First-principles data

Ag2MnGeTe4 (space group Pmn21, orthorhombic) | r2SCAN+rVV10 | electron effective mass m_e* along the a direction: 0.41 m₀ | c-axis electron effective mass: 0.50 m₀ | effective mass of electrons along the crystallographic b axis: 1.3 m₀
HfAgIn (space group Cmcm, orthorhombic) | r2SCAN | DOS at E_F with SOC: 0.38 per eV per atom
PbBiBr5 (space group P21/m, monoclinic) | r2SCAN+rVV10 | energy above the ground-state hull: 37 meV atom⁻¹ | cohesive energy (E_coh): 2.75 eV/atom | D_calc: 5.99 g/cc | DFT+SOC formation energy: -0.786 eV/atom
Li4HF3 (space group Pm-3m, cubic), shear strain of +0.75% between the [110] and [001] directions | PBEsol | frequency of the lowest Γ-point optical mode (negative values denote imaginary frequencies): 234.8 cm⁻¹ | mean clamped-ion dielectric constant: 2.364 | mean long-wavelength refractive index: 1.537
YInTe2 (space group Amm2) | r2SCAN+rVV10 | first-neighbor distance r(In–Te): 2.84 Å | first-neighbor distance r(Y–In): 3.18 Å
perovskite SrHfS3, Nb substituting for Hf | HSE06 | transition level ε(+/0) measured from the VBM: 1.38 eV | donor ionization energy (+/0): 0.94 eV | acceptor ionization energy (0/-): 1.82 eV | transition level ε(0/-) measured down from the CBM: 0.51 eV | transition level ε(-/2-) measured from the VBM: 2.28 eV | transition level ε(-/2-) measured down from the CBM: 0.05 eV
SiGe(110) (F-43m)/Ge(110) (Fd-3m) | r2SCAN+rVV10 (remark: not checked against measurements) | barrier height for holes going from SiGe to Ge: -0.39 eV | barrier height for electrons going from Ge to SiGe: -0.08 eV
Y4CuZn (space group P4/mmm, tetragonal) | r2SCAN | volume per atom: 26 Å3/atom
Cu3ZnSi (space group R-3m, rhombohedral) | r2SCAN | first-neighbor distance r(Cu–Si): 2.37 Å | first-neighbor distance r(Cu–Zn): 2.54 Å
ScSe (space group P-6m2, hexagonal) | LDA | volume per atom: 19 Å3/atom [lab value: ScSe (Fm-3m): volume 20.09 Å³/atom (diffraction)]
FeIr5In4 (space group P4/mmm, tetragonal) | r2SCAN | G: 69.4 GPa | Young's modulus: 187 GPa | ν: 0.35 | D_calc: 15.2 g/cc | K: 206 GPa | universal anisotropy factor A_U: 1.4
Ni5SbAs (space group P4/mmm, tetragonal) | r2SCAN (remark: metallic, and in good metals electrons carry most of the heat) | longitudinal acoustic velocity: 5.10 km/s | κ_ph,min: 0.96 W m⁻¹ K⁻¹